First-principles data

Compound	Symmetry	System	Method	Remark	Result	measured
VMoNi₈	P4/m	-	HISS	-	N(E) within ~0.4 eV of EF 0.521 states/eV per atom; VRH shear modulus G 90.47 GPa; E_VRH 242.1 GPa; max. Γ phonon freq. (computed cell) 280.1 cm-1; mixing enthalpy with respect to I4/m MoNi₄ and I4/m VNi₄ -0.476 meV atom⁻¹; VRH Poisson's ratio 0.338	-
La₃TiSb₅	P6₃/mcm	Ti(2p) photoemission peak, reference: titanium, in space group 194	r2SCAN	-	core-level binding energy referenced to the Fermi level 454.53 eV; binding energy shift ΔEB 0.73 eV; core-level binding energy shift due to initial-state effects 0.83 eV; final-state part of the XPS binding energy shift -0.10 eV	-
ScHf₃Ir₂	Pmc2₁	-	r2SCAN	-	electronic density of states at the Fermi level N(EF) 0.77 per eV per atom	-
C2/c BiVO4(010) on Cmce Bi2TeO6(010)	-	-	r²SCAN+rVV10	-	W_sep 1.58 J/m2; shortest film–substrate distance 2.31 Å; interface dipole 0.101 eV	-
SrNb₂O₃(PO₄)₂	R3̄m	-	r2SCAN	-	energy above hull (E_hull) 32 meV atom⁻¹; energy of cohesion 6.11 eV per atom; D_calc 3.81 g/cm3	-
rock-salt scandium monoarsenide	Fm3̄m	-	revTPSS	-	theoretical band gap 0.00 eV	band gap = 0 eV (metallic, no gap)
Ce₂Mo₂C₃	C2/m	-	r2SCAN	-	B0 146 GPa	-
Ba₂Mg₄ZnGa₃	P4̄m2	-	r2SCAN	-	intensity reflection coefficient at 450 nm 51 %; intensity reflection coefficient at 550 nm 47 %; intensity reflection coefficient at 633 nm 48 %; intensity reflection coefficient at 650 nm 51 %	-
cubic Pd(111) on a tetragonal NbAs(001) substrate, coincidence cell 2	-	-	r²SCAN+rVV10	-	shortest film–substrate distance 2.53 Å	-
CuGa₃Bi₂Se₂	P4̄m2	-	LDA	-	C33 73.31 GPa; C44 31.18 GPa; VRH Poisson's ratio 0.319; longitudinal wave speed cL in a polycrystal 3.597 km s⁻¹; polycrystalline transverse sound velocity 1.855 km s⁻¹; elastic-constant Debye temperature TD 209.6 K	-
orthorhombic Mo₂C(101)/rhombohedral RbHoO₂(0001) stack	-	-	r²SCAN+rVV10 with HSE06 band edges	this method failed a lab check: a barrier's change between two metals on one substrate; 4f levels left out	ΦBn 4.33 eV; ΦBp 0.74 eV	-
CaFeTeO₆	P312	spins up-up-down	TASK	-	maximum spin magnetic moment on a single atom 3.544 Bohr magnetons	-
YIrGe	Pnma	-	r2SCAN	-	electric field gradient Vzz at Y -3.65 ×10²¹ V/m²; EFG asymmetry parameter η at the Y site 0.55; electric field gradient Vzz at Ge 4.34 ×10²¹ V/m²; EFG asymmetry parameter η at the Ge site 0.55; Ge quadrupolar coupling magnitude 20.6 MHz; highest NQR transition frequency for Ge 3.35 MHz	-
TiIr₂Co₃Al₂	P4̄m2	neutral missing Co atom (v_Co) (14-fold site), 32-atom cell, from the pure elements	r2SCAN	-	ΔEf 0.94 eV	-
K₃CrPu₃S₈	R3̄m	-	r²SCAN+rVV10	-	shortest Cr–S bond length 2.50 Å; shortest Pu–S bond length 2.75 Å; shortest K–S bond length 3.13 Å	-
C₁₄H₁₆N₁₄Zn	C2/m	-	r²SCAN+rVV10	-	Zn-projected ⟨ωph⟩ 154 cm-1; C-projected ⟨ωph⟩ 862 cm-1; N-projected ⟨ωph⟩ 711 cm-1; H-projected ⟨ωph⟩ 1674 cm-1	-
aluminum monophosphide	P4₂/mnm	at 600 K	r2SCAN	-	50% thermal conductivity accumulation frequency at 100 nm grain size 124 cm-1; 90% thermal conductivity accumulation frequency at 100 nm grain size 268 cm-1	-
Ga₃Al₂N₂As₃	Cm	neutral interstitial As (Asᵢ), 40-atom cell, from the pure elements	LDA	doubtful: it includes the strain energy of another functional's geometry	ΔEf 1.88 eV	-
Y₄ZnInO	Cmcm	-	r2SCAN	-	electric field gradient Vzz at Zn 2.72 ×10²¹ V/m²; EFG asymmetry parameter η at the Zn site 0.21; Zn quadrupolar coupling magnitude 8.02 MHz; highest NQR transition frequency for Zn 2.38 MHz; electric field gradient Vzz at In -0.92 ×10²¹ V/m²; EFG asymmetry parameter η at the In site 0.92	-
cubic TaN(100) on an orthorhombic LaAsTe(101) substrate	-	-	r²SCAN+rVV10	-	shortest film–substrate distance 2.64 Å; interface dipole -0.74 eV	-
ScAg₂CoF₇	Imma	-	r2SCAN	not the ground state; doubtful: the run may have ended in a false, metastable or unconverged electronic or spin state	lattice constant a 7.410 Å; length of lattice vector b 10.61 Å; c lattice constant 7.807 Å	a = 7.497, b = 10.64, c = 7.789 Å (powder, on the paper's own axes)
Bi7O5F11	C2	-	r2SCAN	-	highest longitudinal piezoelectric constant e 0.13 C/m²; longitudinal d_max 3.4 pC/N; maximum shear piezoelectric charge constant 16.9 pC/N; absolute hydrostatic piezoelectric constant dh 1.4 pC/N; max. longitudinal piezo voltage constant g 10.7 mV m/N; maximum k_t² 0.1 %	-
Er₆InGa₂	Immm	-	r2SCAN	-	B0 61 GPa	-
Sc₁₂Ni₆In	Im3̄	-	r2SCAN	-	occupation n_3d per Sc atom 1.8; occupied Sc 3d band center relative to the Fermi level -1.48 eV; occupation n_3d per Ni atom 8.9; occupied Ni 3d band center relative to the Fermi level -2.25 eV; occupation n_5s per In atom 1.3; occupied In 5s band center relative to the Fermi level -5.81 eV	-